First-principles data

| formula | space group | method | result | experiment |
|---|---|---|---|---|
| InScN2 | P3m1, #156 | PET-OMat-S (machine-learned potential) | isotropic shear modulus μ (Hill approximation) 45.17 GPa; VRH-averaged elastic modulus E 120.6 GPa; second-order elastic constant C11 201.1 GPa; second-order elastic constant C12 102.8 GPa; second-order elastic constant C13 100.5 GPa; second-order elastic constant C33 126.2 GPa | - |
| SrCsBrCl2 | I4/mcm, #140 | HSE06 | calculated direct band gap 6.29 eV | - |
| B1 ZrN | - | PW91 | volume 12.2 Å3/atom | volume 11.99 Å³/atom (diffraction) |
| FeCoBa2O6 | P4mm, #99 | r²SCAN+U | maximum magnetic moment on an individual atom 3.38 μB; saturation magnetisation μ_0M_s 0.66 T; magnitude of the spin polarization at the Fermi level 25 %; lowest energy among non-FM spin configurations, referenced to FM 46.7 meV per magnetic atom | - |